formula & space group & functional & result & measured \\
\hline
CoCm2(SO4)2(TeO3)2 & P-1 & HSE06 & calculated Eg^dir 4.77 eV; calculated fundamental gap including spin–orbit effects 4.51 eV & - \\
Ga₂TeSe₂ & I4₁md & HSE06 & calculated Eg^dir 2.67 eV; calculated fundamental gap including spin–orbit effects 2.33 eV; calculated minimum direct band gap with spin-orbit coupling 2.42 eV & - \\
RhI₃ & C2/m & HSE06 & calculated Eg^dir 2.01 eV; calculated fundamental gap including spin–orbit effects 1.51 eV; calculated minimum direct band gap with spin-orbit coupling 1.59 eV & optical gap 1.2 eV (powder) \\
YHfONTe & P3̄m1 & HSE06 & calculated Eg^dir 1.18 eV & - \\
Tl₅MnBr₈ & C2 & HSE06 & calculated Eg^dir 1.63 eV; calculated fundamental gap including spin–orbit effects 1.62 eV & - \\
Sn(OH)Cl & C2/m & r2SCAN+rVV10 & calculated Eg^dir 2.77 eV; calculated fundamental gap including spin–orbit effects 2.72 eV & - \\
MgSc₂MoO₆ & P1 & HSE06 & calculated Eg^dir 2.02 eV & - \\
B3 SrSe & - & r2SCAN+rVV10 & calculated Eg^dir 3.38 eV & SrSe (NaCl structure, Fm-3m): smallest direct gap 4.47 eV (2 K, at X) \\
K₄GaBr₇ & C2 & HSE06 & calculated Eg^dir 3.96 eV; calculated fundamental gap including spin–orbit effects 3.89 eV & - \\
CaNb₂O₆ & Pbam & HSE06 & calculated Eg^dir 4.55 eV; calculated fundamental gap including spin–orbit effects 4.16 eV & - \\
normal spinel MgIn₂O₄ & - & HSE06 & calculated Eg^dir 3.54 eV & - \\
CoC₄H₂O₄·3H₂O & Cc & HSE06 & calculated Eg^dir 4.02 eV & - \\
K₄TcO₄ & C2/m & r2SCAN & calculated Eg^dir 0.56 eV & - \\
Ba₄SeS₃ & P2/m & HSE06 & calculated Eg^dir 2.69 eV; calculated fundamental gap including spin–orbit effects 2.67 eV & - \\
K₃AsF₆ & P2₁/c & HSE06 & calculated Eg^dir 6.05 eV; calculated fundamental gap including spin–orbit effects 6.02 eV & - \\
Rb₃Al₁₁O₁₈ & Cm & HSE06 & calculated Eg^dir 5.20 eV & - \\